First-principles data

We ran r²SCAN on Pt2TiV (P4/mmm, No. 123) and found that its ΔH_f is -0.80 eV/atom.
When Ba2O5Sb (Pnma, No. 62) is calculated with r²SCAN, the plasma energy ħω_p is 0.90 eV, the rms band velocity at the Fermi level is 1.01 ×10⁵ m/s, the ρ_0λ product is 68.5 ×10⁻¹⁶ Ω m², the smallest principal plasma frequency is 0.62 eV, the maximum Drude plasma frequency is 1.09 eV and the ρ × λ (best axis) is 50.9 ×10⁻¹⁶ Ω m².
We ran r2SCAN+rVV10 on Au4RbSb12 (Im-3, No. 204) and found that its ΔE for the lowest-energy site swap of two unlike atoms is 0.86 eV.
When SrMnGe2O6 (C2/c) (at 600 K) is calculated with r2SCAN+U, the lattice thermal conductivity κ_L of an individual 100 nm crystallite along the a axis is 2.1 W/mK, the single-grain lattice thermal conductivity κ_l (b axis, 100 nm grain) is 1.8 W/mK and the c-axis κ_ph within one 100 nm crystallite is 2.4 W/mK.
When ordered BaSn1.5Ge0.5 (Pmm2, No. 25) is calculated with r²SCAN, the reflectance (λ = 450 nm) is 44 %, the reflectance (λ = 550 nm) is 43 %, the reflectance (λ = 633 nm) is 41 % and the reflectance (λ = 650 nm) is 41 %.
When ilmenite-type zinc metastannate (R-3, No. 148) is calculated with HSE06, the computed smallest valence-to-conduction band separation at the same k-point is 3.43 eV, the computed band-gap energy (incl. SOC) is 3.36 eV and the computed lowest direct bandgap including spin-orbit interaction is 3.43 eV. When ZnSnO3 (R-3) is measured, the optical gap is 3.7 eV (at an unstated temperature, by optical absorption) and the band gap is 3.7 eV (powder, optical absorption).
We ran r2SCAN+rVV10 on C6H11N2O4P (P-1, No. 2) and found that its electron effective mass m* is 6.70 m_0.
We ran rVV10 on ordered Zr0.5Ti0.5SeS (P21/m, No. 11) (m/n superlattice, m = 2, n = 2) and found that its mean atomic volume is 22.9 Å³/atom.
We ran r2SCAN+rVV10 on BrI5Rb6 (C2/m, No. 12) and found that its energy above hull (E_hull) is 4 meV per atom, its cohesive energy per atom is 2.90 eV/atom, its ρ is 3.60 g/cm3 and its energy of formation including the spin-orbit interaction is -1.740 eV/atom.
When AcO4SrV (I4mm, No. 107) is calculated with r2SCAN+U, the V_zz(V) is -4.85 ×10²¹ V/m², the electric field gradient asymmetry η at the vanadium nucleus is 0.00, the V NQCC (absolute value) is 6.09 MHz and the highest-frequency V NQR line is 1.31 MHz.
When Ac2MnScO6 (P4/mmm) is calculated with r2SCAN+U, the mean atomic volume is 13.2 Å³/atom.
We ran r2SCAN+rVV10 on AgO3Se (P-1, No. 2) and found that its hole DOS mass m_dh is 6.6 m_0, its valence band effective density of states N_v at 300 K is 4.2e+20 cm^-3 and its separation of the two highest valence bands in the VBM spin channel is 0.37 eV.
We ran r²SCAN on BiPtGaO6 (P-31c) and found that its threshold photon energy ħω_ib for interband absorption is 0.49 eV, its solar-weighted absorptance of an optically thick sample is 72 %, its fraction of daylight transmitted by a 10-nm-thick film is 72 %, its bandwidth of hyperbolic dispersion is 0.00 eV and its average interband ε₂ between 800 and 2500 nm is 7.9.
When non-crystalline boron-nitrogen (54 at.% B and 46 at.% N, ρ = 2.151 g/cm³) is calculated with r2SCAN+rVV10 (remark: a learned potential made the glass), the Young's modulus is 185.764 GPa, the ⟨CN⟩ is 3.120, the average bond distance is 1.488 Å, the ΔE_form is -0.832 eV/atom and the hydrostatic stress (compression positive) is -1.450 GPa.
When NbSV2 (Cmcm, No. 63) is calculated with r²SCAN, the C44 is 108 GPa, the C55 is 124 GPa and the C66 is 99.7 GPa.
When AgCu4La (F-43m, No. 216) is calculated with r²SCAN, the 5d-projected local density of states at the Fermi level per eV per lanthanum atom is 0.77, the 4f-projected local density of states at the Fermi level per eV per lanthanum atom is 0.083, the 3d-projected local density of states at the Fermi level per eV per copper atom is 0.12 and the 4d-projected local density of states at the Fermi level per eV per silver atom is 0.025.
We ran SCAN on Pd substituting for Si in ZrSiO4 (I41/amd) (1 in 6) (remark: doubtful: it includes the strain energy of another functional's geometry) and found that its substitutional energy is 11.06 eV.
When GeH2K2 (P-1, No. 2) is calculated with r2SCAN, for the best-conducting or the mean polarisation, the first plasmon energy E_p (best-conducting or mean polarisation) is 1.68 eV.
When Rh(001) on MoO2(−101) (tugarinovite structure) is calculated with r2SCAN+rVV10 (remark: this method failed its lab check), the separation work is 2.70 J m-2, the metal–substrate work of adhesion W_a (not exceeding 2σ_metal) is 2.70 J m-2 and the θ_c is 97 °.
When CrMgNO (P4/mmm, No. 123) is calculated with r²SCAN, the mean atomic volume is 9.2 Å³/atom.
When a Co substitutional on Hf (Co_Hf) in Hf3N4 (hafnium(IV) nitride) (C2/m, No. 12) (crystallographic site 4i, (x, y, z) = (0.23, 0, 0.73)) is calculated with r2SCAN with HSE06 band edges (remark: further charges may be stable), the charge-state transition level (3+/0) referenced to the VBM is 0.56 eV, the charge-state transition level (3+/0) under the CBM is 1.32 eV, the charge-state transition level (0/−) referenced to the VBM is 0.86 eV, the charge-state transition level (0/−) under the CBM is 1.02 eV, the charge-state transition level (−/2−) referenced to the VBM is 1.52 eV and the charge-state transition level (−/2−) under the CBM is 0.36 eV.
We ran r²SCAN on Bi2FePdTi2 (I-42d, No. 122) and found that its ratio of bulk to shear moduli (K/G) is 2.19, its longitudinal wave speed c_L is 3.97 km s⁻¹, its v_t is 2.12 km s⁻¹, its Debye velocity is 2.36 km s⁻¹, its Debye temperature is 259 K and its minimum lattice thermal conductivity κ_min is 0.62 W/mK.
When Ba2GaSe4 (P21/m, No. 11) is calculated with r2SCAN+rVV10, the V_zz(Ga) is 5.95 ×10²¹ V/m², the electric field gradient asymmetry η at the gallium nucleus is 0.46, the Ga NQCC (absolute value) is 24.6 MHz and the highest-frequency Ga NQR line is 12.7 MHz.
We ran HSE06 on Ca6BiO8 (Fm-3m) and found that its computed energy band gap is 0.00 eV.